Simulation summary

According to r2SCAN, LaCu2Sn2 [P4/nmm, #129] has a volume of 21.5 Å³ per atom. Measurements on it find a volume of 20.94 Å³/atom (diffraction).
At the r2SCAN level, YScNi2 [Fm-3m, #225] shows a calculated band gap of 0.00 eV.
At the r²SCAN+rVV10 level, SrZrBr6 [C2/m, #12] shows an exfoliation energy of 12.0 meV/Å², an exfoliation energy of 71 meV/atom, a layer ionisation energy of 7.40 eV, a layer electron affinity of 4.33 eV and a layer thickness between outermost nuclei of 3.78 Å.
According to optB88-vdW, zircon terbium vanadate has an isotropic shear modulus of 50.2 GPa, an isotropic Young's modulus of 134 GPa, an isotropic Poisson's ratio of 0.337, an elastic constant C11 of 252 GPa, an elastic constant C12 of 48.0 GPa and an elastic constant C13 of 84.8 GPa. In the lab, TbVO4 (I41/amd) shows a C11 of 240 GPa and a C12 of 55 GPa.
According to r2SCAN, Cs2K2PuO6 [C2/m] has a hole mass (at 4° from the normal to the ab plane) of 2.8 m_e, a hole mass (along b) of 4.8 m_e and a hole mass (at 4° from a) of 15 m_e.
According to r²SCAN+rVV10, YbIn2Se4 [Cccm, #66] (at 300 K) has a frequency below which heat is carried in 100 nm grains (50%) of 33 cm-1 and a frequency below which heat is carried in 100 nm grains (90%) of 140 cm-1.
According to r2SCAN, BaLaGe [Cmcm, #63] has a field gradient Vzz (La) of 28.2 ×10²¹ V/m², a field gradient's asymmetry (La) of 0.19 and a quadrupole coupling size (La) of 140 MHz.
According to r2SCAN, CaCO3-IIIb [P-1] has a mean electron mass of 2.80 electron masses.
According to r2SCAN, Sc6IrSb2 [P-62m] has a mean Bader basin volume (Sc) of 13.5 Å³, a mean Bader basin volume (Ir) of 40.8 Å³ and a mean Bader basin volume (Sb) of 40.0 Å³.
At the r2SCAN level, the a-SiO2/a-HfO2 interface with Ge–Nb oxide interlayer (cation ratio 50:50) (remark: a learned potential made the glass) shows an added thickness of 3.09 Å and an energy per cation from its crystalline oxide of 0.145 eV.
At the WC level, Ti3Pb [I4/mmm, #139] shows a calculated band gap of 0.00 eV.
According to r2SCAN, TiPd6Au [P4/mmm, #123] has a bulk modulus of 185 GPa.
At the HSE12s level, Cu3Al [P63/mmc, #194] shows a calculated band gap of 0.00 eV.
At the DSH level, C7H8N4O [P21] shows a calculated band gap of 6.30 eV.
At the r²SCAN+U level, Ba2Ti6O13 [C2/m, #12] shows an elastic constant (C46) of 2.8 GPa.
According to r2SCAN, Ruddlesden–Popper Sr3V2O7 [I4/mmm] has a bulk modulus of 159 GPa.
At the r2SCAN level, RhPSe [P213, #198] (at 300 K) shows a frequency below which heat is carried (50%) of 92 cm-1 and a frequency below which heat is carried (90%) of 158 cm-1.
At the GW (G0W0@r²SCAN) level, neutral selenium on the tellurium site in Ge4S2SeTe [R3m, #160] (32-atom cell) shows a calculated widest gap near the Fermi level of 0.430 eV and a calculated gap between filled and empty levels of 0.430 eV.
According to r2SCAN, the (311) Heusler Co2FeSn surface has a work function of 4.20 eV.
According to r²SCAN+rVV10 with HSE06 band edges, the Pt2Si(112) [I4/mmm]/CaHBr(001) [P4/nmm] interface (remark: this method failed a lab check: a barrier's change between two metals on one substrate) has an electron barrier of 2.44 eV and a hole barrier of 2.71 eV.
At the derived from HSE06, and from the study of self-trapping (r²SCAN, with the carrier's self-interaction removed), with any spin-orbit correction level, DyPaO4 [P4/mmm] (remark: 4f levels left out) shows a calculated band gap, with any spin-orbit shift, less the depth of the self-trapped hole's level of 3.06 eV.
According to r2SCAN, FeCo5Ga6 [Immm, #71] has a volume of 11.8 Å³ per atom.
At the r2SCAN level, SrMg4Ga [Cmcm, #63] shows a permittivity at 633 nm (ε1) of -7.7 and a permittivity at 633 nm (ε2) of 26.
At the r2SCAN level, Nb5Pd [P4/mmm, #123] shows a volume of 17.5 Å³ per atom.
At the r2SCAN level, CaZnZr2N4 [Cmcm, #63] shows a quadrupole coupling size (Zn) of 4.75 MHz, a highest NQR line (Zn) of 1.32 MHz, a field gradient Vzz (Zr) of 3.20 ×10²¹ V/m², a field gradient's asymmetry (Zr) of 0.08, a quadrupole coupling size (Zr) of 13.6 MHz and a highest NQR line (Zr) of 4.08 MHz.
At the r2SCAN level, Mn4Ni5Cu6Al [P4/mmm] shows a largest atomic moment of 3.68 μB, a magnetisation of 0.00 T, a size of the spin polarisation at Fermi level of 0.00 % and a lead of parallel spins over the best other order of -13.4 meV per magnetic atom.
At the r²SCAN+rVV10 with HSE06 band edges level, MgS(100) [Fm-3m] with a ZrO2(111) [Fm-3m] overlayer shows a valence offset (film less substrate) of -1.94 eV and a conduction offset (film less substrate) of -0.78 eV.
At the r²SCAN+rVV10 level, Zn2AuAlTe4 [I-42m] shows a net moment of 0.00 μB per atom.
According to HSE06, silver gallium oxide [Pna21, #33] has a lattice constant a of 5.605 Å, a lattice constant b of 7.150 Å, a lattice constant c of 5.514 Å, a density of 6.301 g/cm³, a mean distance to the nearest neighbour of 1.967 Å and a shortest distance between two atoms of 1.839 Å. In experiments on it, a = 5.562, b = 7.147, c = 5.469 Å (293 K, diffraction, on the paper's own axes).
According to r2SCAN, an arsenic-on-tellurium substitution (next to 1 V and 2 Zr) in a sheet of ZrVTe4 (1 in 24) (remark: doubtful) has a work function of 5.28 eV.
At the r²SCAN+rVV10 level, ZrB2(0001) [P6/mmm] with a Zr(0001) [P63/mmc] overlayer shows a work of separation of 8.41 J/m², a shortest distance across of 2.52 Å and a contact potential of -1.75 eV.
According to r2SCAN, ThOsSi3 [I4mm, #107] has a unscreened plasma energy of free electrons of 3.53 eV, a least unscreened plasma energy over polarisations of 3.29 eV, a lowest plasmon of 17.47 eV, a sunlight absorbed by an opaque piece of 48 %, a daylight through a 10 nm film of 19 % and a width of hyperbolic range of 0.00 eV.